With PBEsol, we obtain for Cu3Sc3SiSe8 in P-4, no. 81 a frequency of the lowest Γ-point optical mode (negative values denote imaginary frequencies) of 26.95 1/cm.

Calculations on Cu4Au4Sn in I4/m, no. 87 with r2SCAN yield a Cu 3d projected DOS at the Fermi level (states/eV per Cu atom) of 0.12, an Au 5d projected DOS at the Fermi level (states/eV per Au atom) of 0.10, a Sn 5s projected DOS at the Fermi level (states/eV per Sn atom) of 0.083 and a Sn 5p projected DOS at the Fermi level (states/eV per Sn atom) of 0.56.

Calculations on Sc2NiZn3 in R-3m, no. 166 with r2SCAN yield an interband contribution to ε2 at 0.5 eV of 55, an interband contribution to ε2 at 0.75 eV of 38, an interband contribution to ε2 at 1 eV of 25, an interband contribution to ε2 at 1.25 eV of 22, an interband contribution to ε2 at 1.5 eV of 16 and an interband contribution to ε2 at 2 eV of 16.

With HSE06, we obtain for Rb9Pt2C4I5 in C2/m, no. 12 a computed electronic band gap of 1.7 eV.

Calculations on non-crystalline Si–N (60 at.% Si and 40 at.% N, density 2.742 g/cm³) with r2SCAN+rVV10 (remark: a learned potential made the glass; this method failed its lab check; its conductivities tend to be low) yield a κAF(600 K) of 1.24 W/(m K).

With r2SCAN+rVV10, we obtain for HfTiSbSe6 in C2/m a mass per unit volume of 5.94 g/cc, a ΔE vs. competing phases of 48 meV atom⁻¹, a cohesion energy of 4.39 eV per atom and a DOS at EF of 0.11 per eV per atom.

Calculations on Mg6CoMnO8 in P4/mmm, no. 123 (at 600 K) with r2SCAN+U yield a 50% quantile of the κL-weighted phonon frequency distribution of 96 1/cm and a 90% quantile of the κL-weighted phonon frequency distribution of 311 1/cm.

With r2SCAN+SOC, we obtain for barium zirconium sulfide (BaZrS3) in Cmmm, no. 65 a computed electronic band gap of 0.9 eV. In the lab, BaZrS3 (Pnma) shows a band gap of 1.92 eV (single crystal, 295 K, band-to-band photoluminescence).